First-principles data

ordered SnS<sub>0.5</sub>Se<sub>1.5</sub> (Pmn2<sub>1</sub>, No. 31) by sX-LDA → calculated widest gap near the Fermi level 0.947 eV, calculated gap between filled and empty levels 0.947 eV
AgBSe2, sheet by DFT-HSE06 → calculated widest gap near the Fermi level 2.188 eV, calculated gap between filled and empty levels 2.188 eV
ordered In<sub>0.75</sub>Al<sub>0.25</sub>As (Amm2, No. 38) by DFT-r2SCAN → calculated widest gap near the Fermi level 0.570 eV, calculated gap between filled and empty levels 0.570 eV
bismuth orthosilicate (Bi<sub>4</sub>Si<sub>3</sub>O<sub>12</sub>) (I-43d, No. 220), Se substituting for O, 1/24 substitution by RS-DDH → calculated widest gap near the Fermi level 5.114 eV, calculated gap between filled and empty levels 5.114 eV [experiment: undoped Bi4Si3O12 (I-43d): optical gap 4.35 eV (single crystal, transmission cut-off wavelength)]